Formula; Symmetry; System; Method; Remark; Result; expt.
P-31m Ta₂N(10-10)/P2₁/m ZrSe₃(001); -; -; r2SCAN+rVV10 with HSE06 band edges; this method failed a lab check: a barrier's change between two metals on one substrate; "n-type Schottky barrier height 0.0643 eV; p-type Schottky barrier height 0.882 eV"; -
NiGaV₃Se₈; R3m; -; r²SCAN; without LO-TO splitting; ω_max(Γ) 336 cm-1; -
ScSbSe₃; P2₁/m; -; DFT-LDA; doubtful: it relaxed to a cell whose proportions differ from the given one's by over 8%; hole effective mass mh* harmonically averaged over directions 0.430 m_0; -
CsVSe₂; C2/c; -; GGA-PBEsol; -; lowest zone-centre optic mode frequency (negative when imaginary) 38.51 cm-1; -
BeBrCl; Ima2; -; r2SCAN+rVV10 shifted to the HSE06 gap; -; "refractive index in the long-wavelength limit 1.72; ε∞ 2.97; refractive index at 589 nm 1.74; long-wavelength birefringence 0.046; double refraction for 589 nm light 0.048; Abbe number Vd 49"; -
platinum(IV) sulfide; R-3m; P_S center; r2SCAN+rVV10 with HSE06 band edges; -; "Franck–Condon shift for hole capture at charge -1 0.12 eV; ⟨ħω⟩ (h⁺ capture, initial q = -1) 30 meV"; -
Lu₃Sc₃Al₂N; Fmm2; -; r²SCAN; -; E_f -0.70 eV per atom; -
Cmc2₁ Ag₅SbS₄(010) on a F-43m AlP(110) substrate; -; -; r2SCAN+rVV10; -; "work of separation (WoS) 1.03 J m-2; d_min (film–substrate) 2.30 Å; interfacial dipole shift 0.48 eV"; -
P2₁/c NdSe₂(100)/F-43m GaAs(100) interface, coincidence cell 2; -; -; r2SCAN+rVV10 with HSE06 band edges; 4f levels left out; "band offset VBM(NdSe₂) − VBM(GaAs) -0.575 eV; band offset CBM(NdSe₂) − CBM(GaAs) -1.44 eV"; -
Tl(0001) in contact with Li₂O(111); -; -; r2SCAN+rVV10 with HSE06 band edges; -; n-type Schottky barrier height 4.83 eV; -
NbTe2; Fmm2; -; HSE; -; calculated bandgap energy 0.00 eV; NbTe2 (C2/m): band gap = 0 eV (a metal, no gap)
rock-salt europium monosulfide; -; -; r2SCAN+rVV10; -; "magnetization 1.64 T; spin polarization at EF 82 %"; saturation magnetisation = 1.488 T (0 K)
LaAuCuGa₂; Cmme; Zn_Au center, 1/6 substitution; AM05; doubtful: it includes the strain energy of another functional's geometry; substitution energy 0.28 eV; -
chalcopyrite CuInSe2; I-42d; -; r²SCAN; -; "N_3d(EF) of Cu in states/(eV·Cu atom) 0.004; N_5s(EF) of In in states/(eV·In atom) 0.00; N_5p(EF) of In in states/(eV·In atom) 0.00; N_4p(EF) of Se in states/(eV·Se atom) 0.002"; -
CaMo₂O₄; I4₁/amd; +3.6% [100] uniaxial strain; r²SCAN; -; lowest zone-centre optic mode frequency (negative when imaginary) -166.8 cm-1; -
AuCo₂Sn₂; Pmma; -; SCAN; -; "density of electronic states g(E) within roughly 0.2 eV on either side of the Fermi level 0.489 states/eV per atom; near-EF spin polarization -14.99 %; maximum spin magnetic moment on a single atom 1.267 μ_B"; -
3R-YCuO₂; -; Hᵢ center, in the growth regime where the defect forms most readily; r2SCAN with HSE06 band edges; -; E_form (EF at midgap) 1.74 eV; -
C16H18O3; P21; -; r2SCAN+rVV10 shifted to the HSE06 gap; -; "RI at 589 nm (vibration direction 37° from a) 1.74; refractive index nb at 589 nm 1.76; 589 nm refractive index for polarization 52° off the c-axis 2.19"; -
(0 1 0)-oriented Fe₂HfSi₂ surface; Pbcm; 3.5 Å thick film; PBEsol+SOC; -; calculated bandgap energy 0.00 eV; -
Imma Zn₂SnO₄(001) [spinel (100)]/P4₂/ncm AuI(001) interface; -; -; r2SCAN+rVV10 with HSE06 band edges; -; "band offset VBM(Zn₂SnO₄) − VBM(AuI) -1.39 eV; band offset CBM(Zn₂SnO₄) − CBM(AuI) -0.678 eV"; -
Ag2PdCr2O6; C2/m; -; r2SCAN with spin–orbit coupling; -; "MAE/V 0.24 MJ/m³; magnetocrystalline energy 0.11 meV per magnetic atom"; -
CaLaNi₄; F-43m; -; r²SCAN; -; E_f -0.20 eV per atom; -
BaNi4In6; I-42m; -; r²SCAN; -; "size of the Ni NMR quadrupolar coupling CQ 9.37 MHz; highest nuclear quadrupole resonance frequency of nickel 4.69 MHz"; -
amorphous Si49La46Ti5 oxide; -; -; r²SCAN; a learned potential made the glass; formation energy per atom -3.344 eV per atom; -
Cu₂Au; Cmcm; -; r²SCAN; metallic, and in good metals electrons carry most of the heat; "electronic thermal conductivity LσT at 300 K (Wiedemann–Franz) 210 W/(m K); Pugh ratio (K/G) 3.88; P-wave velocity VP 4.02 km s⁻¹; shear-wave speed cs 1.76 km s⁻¹; mean sound velocity vm 1.99 km s⁻¹; ΘD 248 K; minimum phonon thermal conductivity 0.74 W/(m K)"; -
K₂Zn₃SnP₄; Cm; -; HSE; -; calculated bandgap energy 0.88 eV; -
ordered Hg₀.₅Zn₀.₅Se; I-42d; for T = 300 K; r2SCAN+rVV10; -; "50% thermal conductivity accumulation frequency 34 cm-1; 90% thermal conductivity accumulation frequency 97 cm-1"; -
NaCl-type magnesium selenide; -; V_Se center; r2SCAN with HSE06 band edges; further charges may be stable; "ZPL position for hole capture by a center of charge +1 1.88 eV; Franck–Condon shift for hole capture at charge +1 0.70 eV; ⟨ħω⟩ (h⁺ capture, initial q = +1) 32 meV; Huang–Rhys factor (lower bound) for hole capture in the +1 charge state 21.8; classical hole capture barrier (q = +1) 0.50 eV; vertical emission energy for radiative hole capture by the +1 state 1.18 eV"; -
GaP(100) covered by Hf₂Ga; -; -; r²SCAN; -; energy per unit interface area 0.04 J m-2; -
(0 0 1)-oriented ZrPd₅Si surface; P4/mmm; -; r²SCAN; -; r²SCAN adsorption energy E_ads of molecularly adsorbed H₂O -0.27 eV; -
CaPdZnAl; R3m; -; r²SCAN; -; "electric field gradient Vzz at Al 4.37 ×10²¹ V/m²; aluminum electric field gradient (EFG) asymmetry parameter 0.00; size of the Al NMR quadrupolar coupling CQ 15.5 MHz; highest nuclear quadrupole resonance frequency of aluminum 4.64 MHz"; -
NaPbMgInSe₄; Imma; -; r2SCANh; -; "calculated smallest direct gap 1.25 eV; density 5.86 g/cm3; energy above the convex hull of competing phases 49 meV atom⁻¹"; -